When GaV$_4$S$_8$ (No. 216) is calculated with PBE+D3, the a-axis lattice constant is 9.533 Å. In experiments on it, a = 9.665 Å (295 K, synchrotron powder X-ray diffraction). We ran DFT (r2SCAN) on Na$_2$CaEuF$_8$ (No. 119) and found that its E$_f$ is -3.39 eV per atom. We ran DFT (r2SCAN) on CrFeCo2 (P4/mmm) and found that its logarithmic volume derivative of the magnetic moment is 1.09 and its bulk modulus is 163 GPa. We ran DFT (r2SCAN) on RbTe$_2$O$_6$ (No. 227) and found that its frequency of the uppermost O NQR line is 2.81 MHz. We ran DFT (r2SCAN) on calcium hexafluoroplatinate(IV) (CaPtF$_6$) (No. 148) and found that its V/N is 14.6 Å³/atom. Experiment gives it a volume of 14.64 Å³/atom (diffraction). When CB electrons in LiSr$_2$NH$_2$ (No. 62) is calculated with r2SCAN+SOC, the maximum S²σ/τ at 300 K for abs(S) ≥ 100 μV/K is 10 ×10¹⁰ W/(m K² s). When Tb4N2Se3 (C2/m) is calculated with DFT (r2SCAN), the vibrational contribution to the free energy at 50 K is 38 meV per atom, the vibrational contribution to the free energy at 100 K is 34 meV per atom, the vibrational contribution to the free energy at 200 K is 14 meV per atom, the vibrational contribution to the free energy at 298 K is -15 meV per atom, the vibrational contribution to the free energy at 600 K is -146 meV per atom and the vibrational contribution to the free energy at 1000 K is -378 meV per atom. When TaW (No. 227) is calculated with DFT (r2SCAN), the K$_0$ is 259 GPa. We ran r2SCAN+rVV10 on monoclinic HfZrO$_4$(001) [ferroelectric hafnia (100)] on top of scheelite ZrGeO$_4$(001) and found that its work of separation is 3.16 J m⁻², its shortest film–substrate distance is 2.14 Å and its interface dipole is 0.30 eV. We ran DFT (r2SCAN) on Ca3Au2Ge3 (Cmcm) and found that its 5d orbital population per Au atom (occupied states) is 9.7, its centre of gravity of the occupied Au 5d states with respect to the Fermi energy is -4.99 eV, its 4s orbital population per Ge atom (occupied states) is 1.6, its centre of gravity of the occupied Ge 4s states with respect to the Fermi energy is -8.39 eV, its 4p orbital population per Ge atom (occupied states) is 3.6 and its centre of gravity of the occupied Ge 4p states with respect to the Fermi energy is -2.44 eV. We ran DFT-PBEsol on In$_6$Se$_3$S$_2$ (No. 166) and found that its E$_f$ is -0.41 eV per atom. We ran HSE06+BSE on barium zinc tungstate (Ba$_2$ZnWO$_6$) (No. 225) (+3.6% biaxial strain in the (110) plane) and found that its E$_B$ of the lowest-lying direct exciton is 0.885 eV and its real part of the complex refractive index at 589 nm with excitonic effects is 2.286. We ran r2SCAN+rVV10 on C$_{12}$H$_{11}$FeNO$_5$S (No. 2) and found that its splitting of the top two valence bands is 0.11 eV. We ran r2SCAN+rVV10 with HSE06 band edges on the point defect Zr$_{Sb}$ in rhombohedral antimony(III) iodide (No. 148) (in equilibrium with the phases into which the crystal would decompose) and found that its defect formation energy at mid-gap is 0.27 eV. When cubic AgIn$_5$S$_8$ is calculated with hybrid DFT (HSE06), the calculated band gap E$_g$ is 0.95 eV. Experiment gives AgIn5S8 (cubic spinel, Fd-3m) a band gap of 1.8 eV (300 K, direct). When ZnIn2Se2S2 (C2) is calculated with r2SCAN+rVV10, the valence-band hole effective mass at an angle of 2° to a is 0.23 m_0, the b-axis hole effective mass is 1.0 m_0 and the hole eff. mass (2° from ab-plane normal) is 5.2 m_0.